Calculated properties

With r²SCAN, we obtain for BaB6 (space group Pm-3m) an interband onset of 1.75 eV, a sunlight absorbed by an opaque piece of 71 %, a daylight through a 10 nm film of 55 % and a mean interband ε2 from 800 to 2500 nm of 0.04. Calculations on hexagonal Hf<sub>2</sub>Zr<sub>2</sub>Al<sub>3</sub> (space group No. 191) with r²SCAN yield a nearest neighbours (Zr–Zr) of 2.55 Å, a nearest neighbours (Al–Al) of 2.70 Å and a nearest neighbours (Hf–Al) of 3.10 Å. With SevenNet-l3i5 (machine-learned potential), we obtain for tetragonal Sc<sub>2</sub>ZnIn (space group No. 123) (shear strain of +6.75% between the [100] and [001] directions) a lowest optical phonon at the zone centre (negative if imaginary) of 70.55 cm⁻¹. With HSE, we obtain for interstitial C diffusion in zircon-type hafnium orthosilicate (q = +4) (remark: this method missed its lab check) a migration barrier (along [0 0 1]) of 2.06 eV. With r²SCAN, we obtain for rhombohedral CaAg<sub>4</sub>ZnGa<sub>2</sub> (space group No. 166) a field gradient Vzz (Ca) of -0.19 ×10²¹ V/m², a field gradient's asymmetry (Ca) of 0.00, a quadrupole coupling size (Ca) of 0.191 MHz, a highest NQR line (Ca) of 0.041 MHz, a field gradient Vzz (Zn) of 0.56 ×10²¹ V/m² and a field gradient's asymmetry (Zn) of 0.00. With r²SCAN, we obtain for LaY2Mg9 (space group R-3m) a mean Bader basin volume (La) of 30.9 Å³, a mean Bader basin volume (Y) of 23.7 Å³ and a mean Bader basin volume (Mg) of 24.6 Å³. With r²SCAN, we obtain for monoclinic InAl<sub>4</sub>As<sub>2</sub>Sb<sub>3</sub> (space group No. 8) (uniaxial strain ε = -1% along [010]) a lowest optical phonon at the zone centre (negative if imaginary) of 44.74 cm⁻¹. With r²SCAN, we obtain for monoclinic Hf<sub>3</sub>Zr<sub>2</sub>Rh<sub>2</sub> (space group No. 12) a unscreened plasma energy of free electrons of 2.99 eV, a least unscreened plasma energy over polarisations of 2.44 eV, a lowest plasmon of 14.82 eV, a plasmonic quality −ε1/ε2 at 633 nm of 0.04, a sunlight absorbed by an opaque piece of 41 % and a daylight through a 10 nm film of 23 %. With r²SCAN, we obtain for tetragonal La<sub>2</sub>PdCu<sub>4</sub>Ga<sub>3</sub> (space group No. 115) a mean Bader basin volume (La) of 21.9 Å³, a mean Bader basin volume (Pd) of 20.4 Å³, a mean Bader basin volume (Cu) of 16.2 Å³ and a mean Bader basin volume (Ga) of 18.0 Å³. Calculations on tetragonal La<sub>2</sub>Ni<sub>3</sub>MnSi<sub>4</sub> (space group No. 115) (lattice parameters set to La<sub>2</sub>Ni<sub>3</sub>MnGe<sub>4</sub> values) with GGA-PBEsol yield a magnetic moment of 0.24 μB per atom. Calculations on monoclinic CaPtAs<sub>2</sub> (space group No. 10) with r²SCAN yield a mean Bader basin volume (Ca) of 13.8 Å³, a mean Bader basin volume (Pt) of 25.6 Å³ and a mean Bader basin volume (As) of 23.8 Å³. Calculations on trigonal Yb<sub>2</sub>TeO<sub>6</sub> (space group No. 150) with r²SCAN yield a calculated least direct gap of 0.69 eV and a calculated band gap with spin-orbit coupling of 0.45 eV. With r2SCAN+rVV10, we obtain for tetragonal AuSnBi<sub>2</sub> (space group No. 129) an electrons per atom (filled shells, Au 5d) of 9.6, a band centre from the Fermi level (filled shells, Au 5d) of -5.09 eV, an electrons per atom (filled shells, Sn 5s) of 1.7, a band centre from the Fermi level (filled shells, Sn 5s) of -6.94 eV, an electrons per atom (filled shells, Sn 5p) of 2.5 and a band centre from the Fermi level (filled shells, Sn 5p) of -3.33 eV. With r2SCAN+rVV10, we obtain for amorphous (Al<sub>2</sub>O<sub>3</sub>)<sub>0.204</sub>(HfO<sub>2</sub>)<sub>0.395</sub>(SiO<sub>2</sub>)<sub>0.331</sub>(Sc<sub>2</sub>O<sub>3</sub>)<sub>0.07</sub> (remark: a learned potential made the glass) a density of 5.095 g/cm³, a Young's modulus of 116.738 GPa, a mean coordination of the cations of 5.046, a mean bond length of 1.924 Å and a formation energy of -3.352 eV/atom. Calculations on cubic Ta<sub>3</sub>Rh (space group No. 223) with r²SCAN yield a density of states within about 0.2 eV of the Fermi level of 0.436 states/eV per atom, a shear modulus (Hill average) of 116.6 GPa, a Young's modulus (Hill average) of 300.6 GPa, an elastic constant C11 of 474.3 GPa, an elastic constant C12 of 120.1 GPa and an elastic constant C44 of 87.56 GPa. With r²SCAN, we obtain for monoclinic NiScO<sub>2</sub> (space group No. 12) a shear modulus of 52 GPa and a Young's modulus of 141 GPa. With rVV10, we obtain for beta-vanadium(V) oxide (space group No. 11) (uniaxial strain ε = +1.2% along [100]) a lowest optical phonon at the zone centre (negative if imaginary) of 84.05 cm⁻¹. With r²SCAN, we obtain for cubic AlMo<sub>4</sub>Te<sub>4</sub>Se<sub>4</sub> (space group No. 216) an electrons per atom (filled shells, Al 3p) of 1.9, an electrons per atom (filled shells, Mo 4d) of 5.2, a band centre from the valence band top (filled shells, Mo 4d) of -2.28 eV, an electrons per atom (filled shells, Te 5s) of 1.7, a band centre from the valence band top (filled shells, Te 5s) of -11.31 eV and an electrons per atom (filled shells, Te 5p) of 4.3. Calculations on orthorhombic perovskite lanthanum scandate with vdW-DF2 yield a formation energy of -3.89 eV per atom. With r2SCAN+rVV10, we obtain for the (110) facet of cubic SrBi<sub>3</sub> (space group No. 221) (terminated by half a plane of SrBi over 2 Bi) a surface energy of 0.64 J/m². With r²SCAN, we obtain for the (11-20) surface of K3Na(SO4)2 (space group P-3m1) (ending in 2 O over K3NaS2O4) a filled surface states above valence top of 0.40 eV, an empty surface states below conduction bottom of 0.59 eV and a tensile surface stress averaged over directions of 0.1 N/m. Calculations on Rh5Sn2Ge (space group Pbam) with r²SCAN yield a field gradient Vzz (Sn) of 11.1 ×10²¹ V/m², a field gradient's asymmetry (Sn) of 0.29, a field gradient Vzz (Ge) of 9.11 ×10²¹ V/m², a field gradient's asymmetry (Ge) of 0.42, a quadrupole coupling size (Ge) of 43.2 MHz and a highest NQR line (Ge) of 7.09 MHz. Calculations on BaCuSn3 (space group I4mm) with r²SCAN yield a volume of 26.9 Å³ per atom. With mBEEF, we obtain for SrCaAg2Zn2Si4 (space group C222) a volume of 19.2 Å³ per atom. Calculations on monoclinic KLa<sub>2</sub>TaO<sub>6</sub> (space group No. 12) (at T = 600 K) with r²SCAN yield a cubic forces at classical thermal displacements percent of harmonic of 21, a four phonon percent of heat carrying phonons scattering of 8 and a tunnelling percent of conductivity of 24. With r2SCAN with HSE06 band edges, we obtain for Ga on Al's site in Ga3AlN4 (space group Cm) (in the growth that favours it most) a formation energy with Fermi level at valence band top (charge 0) of 0.04 eV. With r²SCAN, we obtain for ramsdellite-type titania a mean Bader basin volume (Ti) of 6.9 Å³ and a mean Bader basin volume (O) of 13.5 Å³. With r²SCAN, we obtain for the (0001) facet of hexagonal Ra<sub>2</sub>Ba<sub>3</sub>AuSb<sub>3</sub> (space group No. 193) (remark: may be polar) a surface energy of 0.53 J/m². Experimentally, C8H6Cl3NO (Pc) has a volume of 12.33 Å³/atom (293 K, diffraction). Calculations on C8H6Cl3NO (space group Pc) with r2SCAN+rVV10 yield a volume of 11.5 Å³ per atom. Calculations on cubic neptunium monosulfide (space group No. 225) with r²SCAN yield a density of 9.84 g/cm³ and a formation energy with spin-orbit coupling of -1.877 eV/atom. With HSE, we obtain for orthorhombic HfIn<sub>5</sub> (space group No. 65) a density of states within about 0.2 eV of the Fermi level of 0.441 states/eV per atom. Calculations on orthorhombic Cu<sub>2</sub>AuZn (space group No. 25) with r²SCAN yield a volume of 13.6 Å³ per atom.